DFT results

WPt2 [Immm], In substituting for Pt, 25% In
functional: GGA-PBEsol
density of states within about 0.4 eV of the Fermi level: 0.638 states/eV per atom

CuHg2AlSe4 [I-4], holes
functional: r²SCAN with spin–orbit coupling
remark: The undoped crystal's own electrons and holes change the coefficient by 10 μV/K or more up to 10¹⁸ per cm³ at 300 K, up to 10¹⁹ at 600 K and up to 10²⁰ at 900 K, and the second set's often at heavier doping and lower temperature too. Those values, of which some even have their sign reversed, hang on the gap, and on giving electrons and holes the same relaxation time. r2SCAN usually makes a gap too narrow. HSE06 gives these bands a gap of 0.82 eV
highest power factor over relaxation time (300 K): 15 ×10¹⁰ W/(m K² s)
highest power factor over relaxation time (600 K): 42 ×10¹⁰ W/(m K² s)
highest power factor over relaxation time (900 K): 60 ×10¹⁰ W/(m K² s)

ZrGeAs [P4/nmm]
functional: r²SCAN
interband ε2 (0.5 eV): 27
interband ε2 (0.75 eV): 24
interband ε2 (1 eV): 17
interband ε2 (1.25 eV): 13
interband ε2 (1.5 eV): 11
interband ε2 (2 eV): 15

In2GeTe(1 1 0) slab [I-42d]
functional: r²SCAN+rVV10
surface ionization energy: 4.81 eV

titanium carbosilicide MAX phase
functional: r²SCAN
mean linear thermal expansion (100 K): 2.7 ppm/K
mean linear thermal expansion (200 K): 5.6 ppm/K
mean linear thermal expansion (300 K): 7.1 ppm/K
mean linear thermal expansion (400 K): 7.9 ppm/K
mean linear thermal expansion (500 K): 8.3 ppm/K
mean linear thermal expansion (700 K): 8.7 ppm/K
lab value: linear thermal expansion coefficient 9.1 10⁻⁶/K (polycrystal, 298 to 1273 K, dilatometry)

MoBr6 [P-31m], P = 4.5 GPa
functional: r²SCAN+D3(BJ)
change in volume: -14.34 %

Cr2FePd8 [C2/m]
functional: r²SCAN
energy of formation: -0.14 eV/atom

amorphous In49W19Sn18Zn14 oxide
functional: r²SCAN+rVV10
remark: a learned potential made the glass
harmonic heat capacity (100 K): 0.165 J/(g K)
harmonic heat capacity (150 K): 0.235 J/(g K)
harmonic heat capacity (200 K): 0.288 J/(g K)
harmonic heat capacity (250 K): 0.328 J/(g K)
harmonic heat capacity (300 K): 0.357 J/(g K)
harmonic heat capacity (400 K): 0.394 J/(g K)

Mo4As7P [P3m1]
functional: r²SCAN
volume: 18.7 Å³/atom

Ge2SiC [P-4m2], at 3 GPa
functional: DFT-LDA
volume: 15.6 Å³/atom

InGa2P3 [Cmc21]
functional: r²SCAN
volume: 22.0 Å³/atom

TiAl(001)/Cu2MgSiSe4(110) stack
functional: r²SCAN+rVV10 with HSE06 band edges
remark: this method failed a lab check: a barrier's change between two metals on one substrate
electron barrier: 1.09 eV
hole barrier: 1.02 eV

F-43m CdTe(111)B on P63/mmc MoTe2(0001)
functional: r²SCAN+rVV10 with HSE06 band edges
valence offset (film less substrate): -0.786 eV
conduction offset (film less substrate): -0.703 eV
lab value: the interface of MoTe2 with CdTe: valence band offset 0.03 eV (MoTe2's edge is the higher, CdTe(111) film on MoTe2(0001), photoemission)

K2SrThS4 [P2/m]
functional: r²SCAN+rVV10
energy above hull: 10 meV/atom
cohesive energy: 4.91 eV/atom
density: 3.84 g/cm³
formation energy with spin-orbit coupling: -2.101 eV/atom

CrFe4Pt [F-43m]
functional: r²SCAN
log moment slope with log volume: 0.71
hydrostatic bulk modulus: 162 GPa

Pd12Cu6Sb [R-3]
functional: r²SCAN
computed band gap: 0.00 eV

YSc4Pt5 [P4/mmm]
functional: r²SCAN
elastic constant (C11): 201 GPa
elastic constant (C12): 120 GPa
elastic constant (C13): 106 GPa
elastic constant (C33): 231 GPa
elastic constant (C44): 45.0 GPa
elastic constant (C66): 54.6 GPa

NbVO2 [R-3m]
functional: r²SCAN
shear modulus: 131 GPa
Young's modulus: 329 GPa

GaBP2 [P3m1]
functional: GGA-PBEsol
lowest optical phonon at the zone centre (negative if imaginary): 67.48 cm⁻¹

C6H11I3N2O [P21/c], P = 2 GPa
functional: GGA-PBEsol
remark: without LO-TO splitting
top optical phonon: 3435 cm-1

CdGaCrO4 [Imma]
functional: r²SCAN+U
field gradient Vzz (Cr): -2.30 ×10²¹ V/m²
field gradient's asymmetry (Cr): 0.01
quadrupole coupling size (Cr): 8.34 MHz
highest NQR line (Cr): 4.17 MHz

K2S5 (dipotassium pentasulfide) [P212121]
functional: r²SCAN+rVV10 and r²SCAN
electron Frohlich coupling: 2.69
electron polaron binding: 49 meV
electron polaron mass: 1.8 m_e
hole Frohlich coupling: 5.60
mean longitudinal polar phonon: 18 meV

double perovskite Ba2YSbO6 [Fm-3m], H interstitial, defect formation energy minimized over growth conditions
functional: r²SCAN with HSE06 band edges
formation energy with Fermi level in mid gap: 1.57 eV

IrBiP [P21/c], electrons
functional: HSE06 with spin–orbit coupling
highest power factor over relaxation time (with a coefficient of at least 100 microvolt per K, 300 K): 6.0 ×10¹⁰ W/(m K² s)
highest power factor over relaxation time (with a coefficient of at least 100 microvolt per K, 600 K): 22 ×10¹⁰ W/(m K² s)

NbW4Mo [C2/m], -1.5% axial strain in the [010] direction
functional: vdW-DF2
volume: 17.2 Å³/atom

Rb2Na2HgAs2 [R-3m]
functional: mBEEF
remark: doubtful
hole mass (harmonic mean over directions): 1.212 m_e

La2Ni12P7 [P-6]
functional: r²SCAN
energy of formation: -0.76 eV/atom

Mg3SSe2 [Immm], at 10 GPa
functional: PET-MAD-S 1.6 (machine-learned potential)
mean lattice thermal conductivity at 300 K: 16.40 W/(m K)
mean lattice thermal conductivity at 300 K with a single isotope of each element: 17.08 W/(m K)

AgGaSiSe4 [I-4], substitutional F impurity at the Se site
functional: HSE
transition level above valence band (+1/-1): 1.55 eV
transition level below conduction band (+1/-1): 1.09 eV

Zn2AuGaTe4 [I-42m]
functional: r²SCAN
net moment: 0.00 μB/atom

BeSiAsP [Cc], P vacancy
functional: DD-RSH-CAM
transition level above valence band (+1/0): 0.87 eV
transition level below conduction band (+1/0): 0.88 eV
transition level above valence band (0/-1): 1.45 eV
transition level below conduction band (0/-1): 0.31 eV

HfRuAl5 [P4/mmm]
functional: r²SCAN
colour CIELAB (L*): 77
colour CIELAB (a*): 1
colour CIELAB (b*): 9
colour CIELAB (C*): 9